1. Ti2Pt2Ni2InAl [P-4m2], at 6 GPa: vdW-DF3-opt2 cell volume per atom 14 Å³/atom
2. GaZn2Ca3 [#164], (10-10) in-plane biaxial strain of +0.5%: PBEsol cell volume per atom 24 Å³/atom
3. SnAlPt5 [#123]: MS-PBEl cell volume per atom 16 Å³/atom
4. Mg2SeTe [I-42d]: WC cell volume per atom 30 Å³/atom
5. HfZrSnS6 [P3m1]: r2SCAN cell volume per atom 21 Å³/atom
6. MgN2H6Cl2 [#12]: r2SCAN+rVV10 cell volume per atom 11 Å³/atom
7. monoclinic NiP2 [#15]: HSE06 cell volume per atom 15 Å³/atom [lab value: volume = 14.50 Å³/atom (diffraction)]
8. ScAlGe2O7 [#5]: r2SCAN+rVV10 cell volume per atom 11 Å³/atom
9. C38H40Cl6N6O2S2 [#2], under an applied pressure of 2 GPa: r2SCAN+D3(BJ) (remark: doubtful: the cell isn't fully relaxed) cell volume per atom 9 Å³/atom [lab value: C38H40Cl6N6O2S2 (P-1) at ambient pressure: volume = 11.05 Å³/atom (173 K, diffraction)]
10. VCrB2 [Amm2]: r2SCAN cell volume per atom 9 Å³/atom
11. InCsSiO4 [#146]: r2SCANh cell volume per atom 19 Å³/atom
12. NiCaSi2 [#160]: r2SCAN cell volume per atom 18 Å³/atom
13. Sn3Cd4S3Se4 [R3m]: PBEsol cell volume per atom 23 Å³/atom
14. GaZnTiHf [#119]: r2SCAN cell volume per atom 17 Å³/atom
15. SrIn2Ge [P21/m]: r2SCAN cell volume per atom 28 Å³/atom
16. Li2CdSiSe4 [I-4], -2.4% uniaxial strain along [100]: vdW-DF-cx cell volume per atom 24 Å³/atom
17. ScLaH2I4 [#12]: r2SCAN+D3(BJ) cell volume per atom 27 Å³/atom
18. Ti2HfTe6 [#162]: rVV10 cell volume per atom 29 Å³/atom
19. In3As2Sb [Immm], +1% biaxial strain in the (001) plane: HISS cell volume per atom 25 Å³/atom
20. Fe2Cu4O5 [#7]: r2SCAN+U cell volume per atom 14 Å³/atom
21. NbReB2 [#38]: SOGGA11 cell volume per atom 11 Å³/atom
22. GdRbS2 [#194]: MACE-MPA-0 (machine-learned potential) cell volume per atom 29 Å³/atom [lab value: GdRbS2 (R-3m): volume = 27.71 Å³/atom (293 K, diffraction)]
23. Sr2Ge3O8 [#12]: r2SCAN0 cell volume per atom 12 Å³/atom
24. TlS3Cl [P-1]: r2SCAN+rVV10 cell volume per atom 26 Å³/atom